Calculated properties

At the r²SCAN+rVV10 level, C3Se2Cl4 (P21/m) shows a formation energy of -0.04 eV per atom.

At the r²SCAN+rVV10 level, orthorhombic potassium gallium chloride KGa2Cl7 (#33) shows a formation energy of -1.63 eV per atom.

In experiments on BaAl2O4 (P63), the formation enthalpy is -2324 kJ/mol (298 K, Kubaschewski's thermochemical tables). According to PBEsol, monoclinic barium aluminum oxide BaAl2O4 (#11) has a formation energy of -3.05 eV per atom.

According to LDA, orthorhombic Rh-Ni compound Rh2Ni (#71) (remark: doubtful: it includes the strain energy of another functional's geometry) has a formation energy of 0.05 eV per atom.

According to rev-vdW-DF2, TaNbS4 (P2/m) has a formation energy of -1.18 eV per atom.

At the r2SCAN level, rhombohedral thallium uranium hafnium oxide Tl2U3HfO12 (#166) shows a formation energy of -2.93 eV per atom.

In the lab, CaMoO4 (I41/a) shows a formation enthalpy of -369.5 kcal/mol (298 K). At the r2SCAN level, powellite (CaMoO4) shows a formation energy of -2.79 eV per atom.

At the r2SCAN level, rhombohedral C4NNb5 (#166) shows a formation energy of -0.79 eV per atom.

At the r2SCAN level, cubic Ni-Pd compound NiPd (#227) shows a formation energy of 0.02 eV per atom.

At the r2SCAN level, trigonal barium palladium chromium oxide Ba2PdCrO6 (#164) shows a formation energy of -2.12 eV per atom.

According to PBEsol, tetragonal barium scandium oxide Ba3Sc2O7 (#139) has a formation energy of -2.85 eV per atom.

At the r2SCAN level, Sr4Cu3Si (Pmm2) shows a formation energy of -0.16 eV per atom.

At the RPA@r²SCAN level, orthorhombic HNiS2 (#31) shows a formation energy of -0.31 eV per atom.

According to r2SCAN, tetragonal ordered Ti2Ga2.5Al0.5 (#83) has a formation energy of -0.51 eV per atom.

At the r²SCAN+rVV10 level, Nd5Th3P8 (R-3m) shows a formation energy of -1.81 eV per atom.

According to RPBE, monoclinic sodium barium copper sulfide NaBa2Cu3S5 (#12) has a formation energy of -0.95 eV per atom.